ilmenite nickel titanium oxide (R-3, No. 148) by GW (G₀W₀@r²SCAN) → calculated direct gap E_g^dir 3.69 eV, quasiparticle renormalization factor Z at the VBM 0.67, QP weight at the CBM 0.69
Ti (P6/mmm) by PBEsol → volume per atom 16 Å³/atom; vs lab value: Ti (P63/mmc): volume = 17.66 Å³/atom (diffraction)
BrILi2 (Cm, No. 8) by GW (G₀W₀@PBE) → calculated bandgap 6.1 eV
CaGa2S4 (calcium gallium sulfide) (Fddd, No. 70), Si atom occupying a Ga lattice site, Wyckoff site 32h, x = 0.12, y = 0.26, z = 0.75 by DD-RSH-CAM → charge-state transition level (+1/-1) referenced to the VBM 3.76 eV, charge-state transition level (+1/-1) under the CBM 0.93 eV
Mg2Rh3Ga5 (C2/c) by r2SCAN → plasma energy 3.38 eV, rms band velocity at the Fermi level 4.34 ×10⁵ m/s, electrical resistivity times electron MFP 20.5 ×10⁻¹⁶ Ω m², minimum plasma frequency 2.42 eV, ω_p,max 4.25 eV, product of resistivity and electron mean free path along the most favourable axis 14.4 ×10⁻¹⁶ Ω m²
antiperovskite AuCa3N by r²SCAN+rVV10 → K_0 62 GPa
lanthanum copper nickel oxide LaCu3Ni4O12 (Im-3, No. 204) by r2SCAN → mean atomic spin moment of nickel including its induced spin density 1 μB
Au3InGaSn (P21/m) by r2SCAN → spectral width of the indefinite-permittivity range 0.00 eV, average interband dielectric loss factor ε″ over the 800–2500 nm band 69
V-Ir compound V2Ir3 (I4/mmm, No. 139) by AM05 → E_form -0.2 eV per atom
Fm-3m SrF2(111) on Fm-3m CsF(100) by r²SCAN+rVV10 with HSE06 band edges → E_v(film) - E_v(substrate) -0.986 eV, E_c(film) - E_c(substrate) 0.739 eV
Zr-Ir-Cu compound Zr3IrCu2 (Cmmm, No. 65), 193Ir Mössbauer spectrum by r2SCAN → isomer shift (IS) at the Ir site relative to Ir metal 2.30 mm/s
rubidium yttrium bismuth telluride Rb2YBiTe4 (P2/m, No. 10) by GW (G₀W₀@r²SCAN) → calculated bandgap 2.5 eV
Ca-Rh-Ag compound Ca2RhAg (P4/mmm, No. 123) by r2SCAN → unscreened Drude plasma frequency ħω_p 4.18 eV, position of the lowest plasmon resonance 10.04 eV, Q_LSP (−ε′/ε″) at 633 nm 0.85, α_s (opaque sample) 32 %, T_lum (film thickness 10 nm) 40 %, spectral width of the indefinite-permittivity range 0.00 eV
α-PbO2-type germanium oxide (Pbcn, No. 60) by r2SCAN → calculated bandgap 2.8 eV; vs lab value: GeO2 (rutile, P42/mnm): band gap = 4.68 eV
HfGa2Al6 (C2/m) by r2SCAN → number of electrons in occupied 3p states per Al atom 2.0, centre of gravity of the occupied Al 3p states with respect to the Fermi energy -4.32 eV
Ba6S2SeTe3 (C2/m, No. 12), S-site vacancy by HSE06 (remark: further charges may be stable) → charge-state transition level (+2/+1) referenced to the VBM 1.19 eV, charge-state transition level (+2/+1) under the CBM 1.16 eV, charge-state transition level (+1/0) referenced to the VBM 2.24 eV, charge-state transition level (+1/0) under the CBM 0.11 eV
Cu4SnP10 (R3m), electrons by HSE06+SOC → maximum PF/τ at 300 K 11 ×10¹⁰ W/(m K² s), maximum PF/τ at 600 K 36 ×10¹⁰ W/(m K² s), maximum PF/τ at 900 K 63 ×10¹⁰ W/(m K² s)
hafnium cobalt boride HfCoB4 (Pbam, No. 55) by r2SCAN → volume per atom 9 Å³/atom
Sr-Ir-Au compound Sr4IrAu (P4/mmm, No. 123) by r2SCAN → intensity reflection coefficient at 450 nm 52 %, intensity reflection coefficient at 550 nm 58 %, intensity reflection coefficient at 633 nm 63 %, intensity reflection coefficient at 650 nm 64 %
lithium thallium zirconium selenide LiTlZrSe3 (P21/m, No. 11) by r²SCAN+rVV10 → volume per atom 25 Å³/atom
BS5Ta4(100) surface (C2/m, No. 12) by r2SCAN → work function φ 4.4 eV
Pm-3m BaZrO3(100) on I-42m Cu2CdSiTe4(001) by r²SCAN+rVV10 with HSE06 band edges → E_v(film) - E_v(substrate) -2.18 eV, E_c(film) - E_c(substrate) 1.36 eV
CdTe/Cd0.8125Zn0.1875Te heterostructure, (001) orientation, at the in-plane lattice constant of CdTe by HSE06+SOC → E_c(second layer) - E_c(first layer) 0.050 eV, E_v(first layer) - E_v(second layer) -0.032 eV, calculated energy gap of the first layer 1.266 eV, calculated energy gap of the second layer 1.285 eV
Zr-Co-Pt-In compound ZrCoPtIn (F-43m, No. 216) by r²SCAN+SOC → m_L(Co) with spins along the c direction 0.047 μB, orbital moment per Co atom (M ∥ a) 0.047 μB, orbital moment per Pt atom (M ∥ a) -0.001 μB